Calculated properties

In the lab, ScAl3 (Pm-3m) at ambient pressure shows a linear thermal expansion coefficient of 16 10⁻⁶/K (polycrystal, 298 to 1173 K, push-rod dilatometry). L12 ScAl3 (P = 15 GPa) was studied in PET-OMAD-S (machine-learned potential), where its minimum optical phonon frequency ω_min at the Γ point (imaginary modes negative) equals 282.7 cm-1, its direction-averaged CLTE at room temperature equals 9.038 ppm/°C, its Grüneisen parameter at room temperature equals 1.633, its heat capacity at constant pressure (300 K) equals 85.40 J/(mol K) and its entropy at 298.15 K equals 77.36 J/(mol K).
Within PET-OMAD-S (machine-learned potential), HgZnS2 (R3m) is found to have a minimum optical phonon frequency ω_min at the Γ point (imaginary modes negative) of 39.56 cm-1, a direction-averaged CLTE at room temperature of 5.298 ppm/°C, a Grüneisen parameter at room temperature of 0.595, a heat capacity at constant pressure (300 K) of 92.56 J/(mol K) and an entropy at 298.15 K of 146.16 J/(mol K).
Within DFT-PBEsol, marcasite-type FeP2 (Pnnm) is found to have a minimum optical phonon frequency ω_min at the Γ point (imaginary modes negative) of 208.3 cm-1, a direction-averaged CLTE at room temperature of 5.580 ppm/°C, a Grüneisen parameter at room temperature of 1.234, a heat capacity at constant pressure (300 K) of 60.18 J/(mol K) and an entropy at 298.15 K of 50.25 J/(mol K).
Within PET-OMAD-S (machine-learned potential), tetragonal NbGa3 (I4/mmm) is found to have a minimum optical phonon frequency ω_min at the Γ point (imaginary modes negative) of 94.03 cm-1, a direction-averaged CLTE at room temperature of 16.04 ppm/°C, a linear thermal expansion coefficient perpendicular to the c axis at room temperature of 15.05 ppm/°C, an αc at room temperature of 18.03 ppm/°C, a Grüneisen parameter at room temperature of 2.311 and a heat capacity at constant pressure (300 K) of 98.04 J/(mol K).
Within PET-OMAD-S (machine-learned potential), rhombohedral ordered Mg0.5Zn0.5Se (R3m) is found to have a minimum optical phonon frequency ω_min at the Γ point (imaginary modes negative) of 49.59 cm-1, a direction-averaged CLTE at room temperature of 6.357 ppm/°C, a Grüneisen parameter at room temperature of 0.628, a heat capacity at constant pressure (300 K) of 46.84 J/(mol K) and an entropy at 298.15 K of 70.08 J/(mol K).
Within DFT-PBEsol, rhombohedral PbSnSSe (R3m) is found to have a minimum optical phonon frequency ω_min at the Γ point (imaginary modes negative) of 43.11 cm-1, a direction-averaged CLTE at room temperature of 20.27 ppm/°C, a Grüneisen parameter at room temperature of 2.239, a heat capacity at constant pressure (300 K) of 101.44 J/(mol K) and an entropy at 298.15 K of 183.96 J/(mol K).
In the lab, ZnS (phase not stated) at ambient pressure shows a Grüneisen parameter of 0.63 (298 K) and a heat capacity of 11 cal/(mol K). In the lab, ZnS (wurtzite 2H, P63mc) at ambient pressure shows a linear thermal expansion coefficient of 6.2 10⁻⁶/K (298 K, average coefficient). wurtzite ZnS (P63mc) (at 2.5 GPa) was studied in DFT-PBEsol, where its minimum optical phonon frequency ω_min at the Γ point (imaginary modes negative) equals 66.54 cm-1, its direction-averaged CLTE at room temperature equals 4.938 ppm/°C, its linear thermal expansion coefficient perpendicular to the c axis at room temperature equals 5.183 ppm/°C, its αc at room temperature equals 4.448 ppm/°C, its Grüneisen parameter at room temperature equals 0.671 and its heat capacity at constant pressure (300 K) equals 44.74 J/(mol K).
CdMgSe2 (R3m) was studied in DFT-PBEsol, where its minimum optical phonon frequency ω_min at the Γ point (imaginary modes negative) equals 42.39 cm-1, its direction-averaged CLTE at room temperature equals 4.479 ppm/°C, its Grüneisen parameter at room temperature equals 0.465, its heat capacity at constant pressure (300 K) equals 94.36 J/(mol K) and its entropy at 298.15 K equals 151.32 J/(mol K).
rhombohedral KLaTe2 (R-3m) was studied in PET-OMAD-S (machine-learned potential), where its minimum optical phonon frequency ω_min at the Γ point (imaginary modes negative) equals 82.61 cm-1, its direction-averaged CLTE at room temperature equals 19.75 ppm/°C, its Grüneisen parameter at room temperature equals 1.386, its heat capacity at constant pressure (300 K) equals 100.64 J/(mol K) and its entropy at 298.15 K equals 198.04 J/(mol K).
hexagonal KNbS2 (P63/mmc) was studied in PET-OMAD-S (machine-learned potential), where its minimum optical phonon frequency ω_min at the Γ point (imaginary modes negative) equals 51.69 cm-1, its direction-averaged CLTE at room temperature equals 11.08 ppm/°C, its linear thermal expansion coefficient perpendicular to the c axis at room temperature equals 14.59 ppm/°C, its αc at room temperature equals 4.048 ppm/°C, its Grüneisen parameter at room temperature equals 1.326 and its heat capacity at constant pressure (300 K) equals 90.60 J/(mol K).
Within DFT-PBEsol, cubic NbCu2Al (Fm-3m) is found to have a minimum optical phonon frequency ω_min at the Γ point (imaginary modes negative) of 144.5 cm-1, a direction-averaged CLTE at room temperature of 10.69 ppm/°C, a Grüneisen parameter at room temperature of 1.860, a heat capacity at constant pressure (300 K) of 96.68 J/(mol K) and an entropy at 298.15 K of 135.36 J/(mol K).
Heusler ScPd2Sn was studied in DFT-PBEsol, where its minimum optical phonon frequency ω_min at the Γ point (imaginary modes negative) equals 79.84 cm-1, its direction-averaged CLTE at room temperature equals 15.08 ppm/°C, its Grüneisen parameter at room temperature equals 2.723, its heat capacity at constant pressure (300 K) equals 101.08 J/(mol K) and its entropy at 298.15 K equals 167.08 J/(mol K).